Simulation summary

Task: estimate the PBE+U result for Mn2F5 (space group C2/c).
Answer: calculated least direct gap 2.97 eV

Q: What does GGA-PBEsol give for TiMoHfC (space group P6_3mc)?
A: The lowest optical phonon at the zone centre (negative if imaginary) is -57.22 cm⁻¹.

Task: estimate the TPSS result for GaAlP2 (space group R3m).
Answer: hole mass (harmonic mean over directions) 0.272 m_e

Task: estimate the GGA-PBE result for YbScSi2 (space group Amm2) (under +0.75% of biaxial strain in the (100) plane (on the ordered crystal's own axes)) (remark: doubtful).
Answer: density of states within about 0.4 eV of the Fermi level 0.566 states/eV per atom

Q: What does r2SCAN+rVV10 give for K2AuAs (space group Cmcm)?
A: The density is 5.08 g/cm³ and the cohesive energy is 2.78 eV/atom.

Task: estimate the PBE, for the best-conducting or the mean polarisation result for SrTl3 (space group Pm-3m) (wavelength: 633, thickness: 10).
Answer: energy of the lowest plasmon for the best-conducting or the mean polarisation 9.37 eV

Task: estimate the r²SCAN result for CeHfF7 (space group P2_1) (remark: the magnetic order is undecided).
Answer: largest atomic moment 0.94 μB, magnetisation 0.08 T and lead of parallel spins over the best other order 0.0 meV per magnetic atom

Q: What does GGA-PBEsol give for hcp Y (space group P6_3/mmc)?
A: The density of states within about 0.2 eV of the Fermi level is 1.943 states/eV per atom and the mean Fermi velocity is 2.651 10⁵ m/s.

Task: estimate the r²SCAN result for K4Li3As7Te7O42 (space group P3).
Answer: volume 14.3 Å³/atom

Task: estimate the GGA-PBEsol result for OsO2 (space group P4_2/mnm) (biaxially strained by +3% in the (001) plane).
Answer: resistivity times mean free path, ρλ (along c) 11.05 10⁻¹⁶ Ω m², energy relative to the unstrained cell 25.61 meV/atom and mean in-plane stress, positive in tension 11.40 GPa

Task: estimate the r2SCAN+rVV10 result for AsTe2 (space group C2).
Answer: volume 32.2 Å³/atom

Q: What does r2SCAN+U give for SrCoO3 (space group P63/mmc)?
A: The volume is 11.9 Å³/atom.
In the lab, SrCoO3 (Pm-3m) shows a volume of 11.23 Å³/atom (diffraction).